TcGa2Ge in Pmn21 by r2SCAN => ΔHf -0.2 eV/atom
zinc-blende Si0.5Ge0.5, +0.5% biaxial strain in the (001) plane by PBE => computed VBM–CBM gap 0.5 eV; vs experiment: Si0.5Ge0.5 (alloy, amorphous): optical gap = 1.43 eV (film, hydrogenated a-Si,Ge:H, about 50 at.% Ge, magnetron sputtered, Tauc plot)
Li2Ag in Pnma, #62 by r2SCAN => density 4.13 g/cm3, atomization energy per atom 2.14 eV/atom, electronic density of states at the Fermi level N(EF) 0.359 per eV per atom
NiRhAl2 in P4/mmm, #123 by PBE => density of states within about 0.2 eV of the Fermi energy 0.504 states/eV per atom, ⟨vF⟩ 5.284 10⁵ m/s
HfPtSi in F-43m by GLLB-SC => directional harmonic mean hole mass ⟨1/mh*⟩⁻¹ 0.421 m0
CsGd2Pt7 in R-3m, #166 by r2SCAN => highest magnetic moment on any atom 7.03 μB, magnetisation μ0M 0.65 T, absolute spin polarisation at the Fermi level 13 %, energetic preference for ferromagnetism over the lowest-lying alternative ordering 0.0 meV per magnetic atom
Li2MnTeO6 in R-3, #148 by r2SCAN => highest magnetic moment on any atom 2.48 μB, magnetisation μ0M 0.00 T, energetic preference for ferromagnetism over the lowest-lying alternative ordering -4 meV per magnetic atom
Pt2Be in I4/mmm, #139 by PBE => V/N 13 Å3/atom
2H-ZnS by PBEsol+D3(BJ) => computed min. direct gap 2.276 eV; vs experiment: band gap = 3.91 eV (2H, 2 K, gap at Gamma)
K2OsNCl5 in Pnma, #62 by r2SCAN+rVV10 => V/N 24 Å3/atom; vs experiment: volume = 24.82 Å³/atom (diffraction)
Na4Au3 in I-43d, #220 by r2SCAN+rVV10 => net magnetization 0.0 Bohr magnetons per atom
PdHgCd2 in Fm-3m, #225 by r2SCAN => ΔHf -0.2 eV/atom
Rb2Nb4O5F2 in I4/mmm by r2SCAN with the coupling to phonons => Sommerfeld constant γ from r2SCAN 5.69 mJ/(mol K²)
CuGaF2Cl2 in P4mm by LDA (remark: doubtful) => lowest zone-center optical phonon frequency (negative if imaginary) -118.6 cm⁻¹
Sr2CaMgF8 in I4/mmm by PBEsol (remark: doubtful: it includes the strain energy of another functional's geometry) => E_mix (ref. SrCaF4 and SrMgF4, both P4/mmm) 3.192 meV/atom
FeThBr6 in P-1, #2 by r2SCAN+U => highest magnetic moment on any atom 3.65 μB, magnetisation μ0M 0.00 T, energetic preference for ferromagnetism over the lowest-lying alternative ordering -1 meV per magnetic atom
CsNaO in R-3m, #166 by vdW-DF3-opt2 => E_exfol 10.3 meV/Å²
CoCrAsO6 in P42nm by PBE => compression modulus 222 GPa
IrSbAs in P21/c, temperature: 300 by Boltzmann equation in PET-MAD, on a structure that the potential relaxed and DFT didn't => wave-like tunneling fraction of κL at 300 K from the Boltzmann transport equation with a machine learning potential 1 %, four-phonon scattering fraction for heat-carrying phonons at 300 K (BTE, MLIP) 3 %, cutoff MFP giving half of the total lattice thermal conductivity at 300 K by the BTE with a machine-learned force field 101.8 nm
Cs3Sb7 in R3c by r2SCAN+rVV10 => V/N 46 Å3/atom
Sc4YAlN6 in C2 by PBE (remark: doubtful) => εs 124
BaSn in Cmcm, #63 by r2SCAN => shear modulus G 18 GPa, elastic modulus 45 GPa
BiGeAsO6 in P312 by r2SCAN => largest principal effective mass of holes 0.79 m0, energy separation between the highest and second-highest valence bands at the VBM k-point 1.51 eV, closest approach in energy of the next band to the lowest conduction band in the vicinity of the CBM 1.25 eV, smallest energy separation to the next band among states near the valence band maximum 1.32 eV
AgMgPdSn in F-43m, #216, on the lattice of LiMgPdSn by r2SCAN => density of states within about 0.2 eV of the Fermi energy 0.228 states/eV per atom, ⟨vF⟩ 12.08 10⁵ m/s
RbMnCl2F in R3m, #160 by r2SCAN+rVV10 => net magnetization 0.0 Bohr magnetons per atom
rock-salt NaF in Fm-3m, at 3 GPa by B3LYP => computed min. direct gap 9.013 eV; vs experiment: NaF (Fm-3m) at ambient pressure: band gap = 11.5 eV (approximate value)
wurtzite InP in P63mc by AM05 => electron effective mass m* 0.06 m0; vs experiment: InP (P63mc): electron mass = 0.078 m_e (nanostructure, along c, magneto-photoluminescence up to 29 T)
Sc2Be3Zn in P63/mmc by r2SCAN => net magnetization 0.0 Bohr magnetons per atom
Ba3Pt2 in P-3m1, #164 by r2SCAN+rVV10 => net magnetization 0.0 Bohr magnetons per atom
Ag by PBEsol (remark: doubtful) => density of states within about 0.4 eV of the Fermi energy 0.266 states/eV per atom
SeO2 in P41, #76 by r2SCAN+rVV10 => ΔHf -0.7 eV/atom; vs experiment: SeO2 (P42/mbc): formation enthalpy = -230.1 kJ/mol (298 K)
LiF·2H2O in Pna21 by r2SCAN => ΔHf -1.5 eV/atom